Crystal; Space group; Case; Functional; Result; expt.
PtZr2N; #63; -; r²SCAN; "E_hull 115 meV per atom; cohesive energy Ec 6.93 eV/atom; total DOS at the Fermi energy 0.70 per eV per atom; unrenormalised electronic heat capacity coefficient 6.60 mJ/(mol K²); calculated density 10.51 g/cm³; spin-orbit-corrected formation energy per atom -1.458 eV/atom"; -
CrTi3Si4; #166; -; PBEsol+DMFT; linear specific heat coefficient γ 14.200 mJ/(mol K²); -
InPt2Pd2; #15; -; r²SCAN; "E_hull 50 meV per atom; cohesive energy Ec 4.74 eV/atom; total DOS at the Fermi energy 0.61 per eV per atom; unrenormalised electronic heat capacity coefficient 7.15 mJ/(mol K²); calculated density 14.97 g/cm³; spin-orbit-corrected formation energy per atom -0.334 eV/atom"; -
TaMoSe4; #12; -; PBEsol+DMFT; linear specific heat coefficient γ 11.556 mJ/(mol K²); -
PtMo; #129; -; PBEsol+DMFT; linear specific heat coefficient γ 3.114 mJ/(mol K²); -
VAlCa2O5; #8; -; r2SCAN+U; "S_vib(50 K) 6.3 J/(mol K); S_vib(100 K) 32.4 J/(mol K); S_vib(200 K) 99.9 J/(mol K); S_vib(298 K) 161.1 J/(mol K); S_vib(600 K) 294.3 J/(mol K); S_vib(1000 K) 403.2 J/(mol K)"; -
AgRh2Y6; #71; -; r²SCAN; "E_hull 29 meV per atom; cohesive energy Ec 4.77 eV/atom; total DOS at the Fermi energy 0.95 per eV per atom; unrenormalised electronic heat capacity coefficient 20.25 mJ/(mol K²); calculated density 6.07 g/cm³"; -
nickel diselenide (NiSe2); #164; +1.2% isotropic strain within the (0001) plane; PBEsol+DMFT; linear specific heat coefficient γ 3.615 mJ/(mol K²); unstrained NiSe2 (Pa-3): Sommerfeld coefficient 8.49 mJ/(mol K²) (by heat capacity)